Computed values

Calculations on Ti4S3O3 (space group C2, #5) with PBEsol+DMFT yield a γ of 26.74 mJ/(mol K²).
Calculations on Ni2LaGeN (space group Cmcm, #63) with DFT-r2SCAN yield a convex hull distance ΔE_hull of 45 meV per atom, a cohesive energy (E_coh) of 5.13 eV atom⁻¹, a density of states at the Fermi energy of 0.49 per eV per atom, a bare Sommerfeld coefficient of 5.75 mJ/(mol K²) and a density of 7.80 g/cm^3.
Calculations on Z-phase CrNbN with PBEsol+DMFT yield a γ of 3.195 mJ/(mol K²).
With PBEsol+DMFT, we obtain for PdIr2Fe (space group R3m, #160) a γ of 27.880 mJ/(mol K²).
With DFT-r2SCAN, we obtain for Ca3Pd2Au (space group P4/mmm) a convex hull distance ΔE_hull of 25 meV per atom, a cohesive energy (E_coh) of 3.70 eV atom⁻¹, a density of states at the Fermi energy of 0.34 per eV per atom, a bare Sommerfeld coefficient of 4.80 mJ/(mol K²), a density of 6.61 g/cm^3 and a ΔEf with SOC of -0.718 eV atom⁻¹.
With PBEsol+DMFT, we obtain for AuNi2Sn (space group P4/mmm) a γ of 6.044 mJ/(mol K²).
With PBEsol+DMFT, we obtain for NiCoRu2Sr4Si4 (space group I-42m, #121) a γ of 22.26 mJ/(mol K²).
With DFT-r2SCAN, we obtain for LuPtSi (space group Pnma) a convex hull distance ΔE_hull of 0.0 meV per atom, a cohesive energy (E_coh) of 6.16 eV atom⁻¹, a density of states at the Fermi energy of 0.35 per eV per atom, a bare Sommerfeld coefficient of 2.49 mJ/(mol K²), a density of 12.44 g/cm^3 and a ΔEf with SOC of -1.268 eV atom⁻¹.
Calculations on Cu2Pd4B (space group C2/m, #12) with DFT-r2SCAN yield a convex hull distance ΔE_hull of 62 meV per atom, a cohesive energy (E_coh) of 4.48 eV atom⁻¹, a density of states at the Fermi energy of 0.32 per eV per atom, a bare Sommerfeld coefficient of 5.18 mJ/(mol K²) and a density of 10.1 g/cm^3.
Calculations on amorphous indium silicon gallium tin oxide (In0.41Si0.24Ga0.22Sn0.13O1.685) with r2SCAN+rVV10 (remark: a learned potential made the glass) yield a vibrational entropy at 300 K of 2.33 k_B per atom and a zero-point energy per atom of 75.3 meV per atom.
With DFT-r2SCAN, we obtain for Pd3La7 (space group P63mc, #186) a convex hull distance ΔE_hull of 0.0 meV per atom, a cohesive energy (E_coh) of 4.52 eV atom⁻¹, a density of states at the Fermi energy of 1.04 per eV per atom, a bare Sommerfeld coefficient of 24.6 mJ/(mol K²) and a density of 6.96 g/cm^3. Experimentally, Pd3La7 (P63mc) has a Sommerfeld coefficient of 50.2 mJ/(mol K²) (above 1.45 K, from the normal-state heat capacity, on a polycrystal).
With r2SCAN+rVV10, we obtain for CuAu-I-type GaSb0.5As0.5 an entropy of lattice vibrations at 50 K of 9.2 J/(mol K), an entropy of lattice vibrations at 100 K of 25.4 J/(mol K), an entropy of lattice vibrations at 200 K of 52.2 J/(mol K), an entropy of lattice vibrations at 298 K of 70.4 J/(mol K), an entropy of lattice vibrations at 600 K of 104.0 J/(mol K) and an entropy of lattice vibrations at 1000 K of 129.4 J/(mol K).
With DFT-r2SCAN, we obtain for Al3FeSc2 (space group R-3m, #166) a convex hull distance ΔE_hull of 7 meV per atom, a cohesive energy (E_coh) of 4.37 eV atom⁻¹, a density of states at the Fermi energy of 0.75 per eV per atom, a bare Sommerfeld coefficient of 10.56 mJ/(mol K²) and a density of 3.66 g/cm^3.
Calculations on BaIr2B2 (space group Fddd) with DFT-r2SCAN yield a convex hull distance ΔE_hull of 0.0 meV per atom, a cohesive energy (E_coh) of 6.34 eV atom⁻¹, a density of states at the Fermi energy of 0.22 per eV per atom, a bare Sommerfeld coefficient of 2.65 mJ/(mol K²), a density of 11.21 g/cm^3 and a ΔEf with SOC of -0.588 eV atom⁻¹.
Calculations on PdNi4Co (space group P4/mmm, #123) with PBEsol+DMFT yield a γ of 134.34 mJ/(mol K²).
With PET-MAD, by thermodynamic integration, we obtain for TaZr2Si2 (space group P4/mbm, #127) a uMLIP-predicted melting point of 2438 K, a ΔH_fus (uMLIP) of 232.0 kJ/mol and a solid-to-liquid volume change predicted by a foundation-model potential of 7.3 %.
Calculations on RuSc2P (space group Amm2, #38) with PBEsol+DMFT yield a γ of 5.868 mJ/(mol K²).
Calculations on Ni12PtSn3 (space group P4/mmm, #123) with PBEsol+DMFT yield a γ of 58.62 mJ/(mol K²).
With r2SCAN+U, we obtain for GdCu3Mn4O12 (space group Im-3) a convex hull distance ΔE_hull of 6 meV per atom, a density of states at the Fermi energy of 0.17 per eV per atom, a bare Sommerfeld coefficient of 8.0 mJ/(mol K²) and a density of 6.56 g/cm^3.
Calculations on La6SbAs2S3 (space group C2/m, #12) with r2SCAN+rVV10 yield a convex hull distance ΔE_hull of 25 meV per atom, a cohesive energy (E_coh) of 5.72 eV atom⁻¹, a density of states at the Fermi energy of 0.39 per eV per atom, a bare Sommerfeld coefficient of 10.9 mJ/(mol K²), a density of 5.90 g/cm^3 and a ΔEf with SOC of -2.093 eV atom⁻¹.
Calculations on Hf6O (space group R-3, #148) with DFT-r2SCAN yield a convex hull distance ΔE_hull of 0.0 meV per atom, a cohesive energy (E_coh) of 6.73 eV atom⁻¹, a density of states at the Fermi energy of 0.26 per eV per atom, a bare Sommerfeld coefficient of 4.27 mJ/(mol K²), a density of 13.28 g/cm^3 and a ΔEf with SOC of -0.866 eV atom⁻¹.
Calculations on CoNb2 (space group I4/mcm, #140) with PBEsol+DMFT yield a γ of 7.119 mJ/(mol K²).
Calculations on amorphous Si79Mg21 oxynitride with 16% N with r2SCAN+rVV10 (remark: a learned potential made the glass) yield a vibrational entropy at 300 K of 1.62 k_B per atom and a zero-point energy per atom of 101 meV per atom.
With r2SCAN+rVV10, we obtain for amorphous Zn46In35Ga19 oxide (remark: a learned potential made the glass) a vibrational entropy at 300 K of 2.72 k_B per atom and a zero-point energy per atom of 60.8 meV per atom.